Simulation summary

* zinc-blende ZnSe (F-43m, #216): PBE V/N 23.5 Å3/atom; vs measured: volume 22.55 Å³/atom (diffraction)
* ReP (P213, #198): PBE V/N 14.4 Å3/atom
* RuO2 (P42/mnm), -1% uniaxial strain along [001]: LDA V/N 10.0 Å3/atom; vs measured: unstrained RuO2 (P42/mnm): volume 10.46 Å³/atom (diffraction)
* ScNi4Be8 (I4/mmm, #139): r2SCAN V/N 10.0 Å3/atom
* AgLi (I41/amd, #141): PET-OMAD-S (machine-learned potential) V/N 15.5 Å3/atom; vs measured: AgLi (Pm-3m): volume 15.90 Å³/atom (diffraction)
* Li2AgSn (Fm-3m, #225): r2SCAN V/N 17.0 Å3/atom; vs measured: volume 17.68 Å³/atom (diffraction)
* Rb2AuAs (Cmcm): r2SCAN+rVV10 V/N 31.8 Å3/atom
* rock-salt BaTe: PBEsol V/N 42.1 Å3/atom; vs measured: volume 42.62 Å³/atom (diffraction)
* LiVTc2O6 (P1, #1): r2SCAN+U V/N 10.2 Å3/atom
* Nb3ReRu2 (P-3m1): r2SCAN V/N 15.9 Å3/atom
* AlHSe (C2/m): r2SCAN+rVV10 V/N 17.2 Å3/atom
* β-GaSe: PBE V/N 28.7 Å3/atom; vs measured: volume 24.24 Å³/atom (diffraction)
* 2H delafossite AgAlO2: PBEsol V/N 11.0 Å3/atom; vs measured: volume 11.09 Å³/atom (diffraction)
* B2 CaCd: AM05 V/N 26.4 Å3/atom
* AlTiTaO6 (P42nm, #102): r2SCAN V/N 10.3 Å3/atom
* perovskite KMgF3 (Pm-3m, #221): r2SCAN+rVV10 V/N 12.4 Å3/atom; vs measured: volume 12.67 Å³/atom (diffraction)